TPSSh predicts that neutral Ge_I (site 1 of 2) in Sr₄GeTeI₂ (P2/m) (supercell of 32 atoms) (remark: doubtful: the moment doesn't fit the electron count, so bands are partly filled on this k-mesh) has a calculated largest E_g near the Fermi energy of 0.315 eV, a calculated ε(lowest unoccupied) − ε(highest occupied) of 0.000 eV, a total magnetic moment per cell of 2 Bohr magnetons and a max. atomic spin moment m_s of 0.340 Bohr magnetons.
r2SCAN meta-GGA gives Al₂FeHf₆ (P6̄2m) a formation energy of -0.26 eV per atom.
r2SCAN meta-GGA gives Zn₁₁Ba₃ (Immm) an unscreened plasma energy of the conduction electrons of 3.74 eV, a minimum unscreened plasma energy over polarizations of 3.19 eV, a lowest plasmon energy of 9.61 eV, a plasmonic figure of merit −ε′/ε″ at 633 nm of 0.12, a solar absorptance of an opaque sample of 39 % and a luminous transmittance of a 10 nm thick film of 26 %.
r²SCAN with HSE06 band edges gives Co_Zn in ZnCu₂SiSe₂S₂ (C2) (growth conditions giving the lowest defect formation energy) (remark: further charges may be stable) a defect formation energy with E_F halfway between the VBM and CBM of 0.41 eV.
r²SCAN+U predicts that ordered Rb₀.₅Na₃.₅CoO₃ (C2/m) has a phonon cutoff frequency of 687 1/cm, a highest longitudinal-optic mode frequency at the Brillouin zone centre of 687 1/cm, a mean vibrational frequency of 250 1/cm, a Debye temperature θ_D from the average phonon frequency of 480 K, a maximum phonon gap width Δω_max of 41 1/cm and a ZPE of 46.6 meV/atom.
HSEsol gives SrGeO₃ (Pm3̄m) a calculated E_g^dir of 3.10 eV. Measurements on it find a smallest direct gap of 3.5 eV (cubic perovskite).
r2SCAN meta-GGA predicts that Pt₃PdLa₂P₄ (P4̄m2) has a modulus of rigidity of 61.7 GPa, a tensile modulus of 162 GPa, a Poisson coefficient of 0.32, a density of 10.1 g/cm³, a B of 148 GPa and a universal anisotropy index A^U of 0.10.
r2SCAN meta-GGA predicts that ZnPd₇Sb₂Te₂ (I4/mmm) has a Pd-4d N(E_F) per eV per Pd atom of 0.23, a Zn-3d N(E_F) per eV per Zn atom of 0.012, a Sb-5s N(E_F) per eV per Sb atom of 0.033, a Sb-5p N(E_F) per eV per Sb atom of 0.43, a Te-5s N(E_F) per eV per Te atom of 0.031 and a Te-5p N(E_F) per eV per Te atom of 0.52.
r2SCAN meta-GGA predicts that La3Al5O12 (Ia-3d) has a K/G of 1.82, a longitudinal wave speed c_L of 7.59 km/s, a speed of sound (transverse waves) of 4.28 km/s, an average speed of sound of 4.76 km/s, a Debye temp. of 620 K and a minimum lattice contribution to the thermal conductivity of 1.7 W m-1 K-1.
r2SCAN meta-GGA predicts that TbRe2SiC (Cmcm) has a density of states at the Fermi level with spin-orbit coupling of 0.45 per eV per atom.
r2SCAN meta-GGA gives GaInZn₂O₅ (Cm) an average Bader volume of Zn of 10.1 Å^3, an average Bader volume of In of 11.8 Å^3, an average Bader volume of Ga of 8.4 Å^3 and an average Bader volume of O of 13.1 Å^3.
r2SCAN meta-GGA gives Ti₄CdON₂ (P6̄m2) a d_NN(Ti–N) of 2.05 Å, a d_NN(Ti–O) of 2.23 Å and a d_NN(Cd–Ti) of 3.00 Å.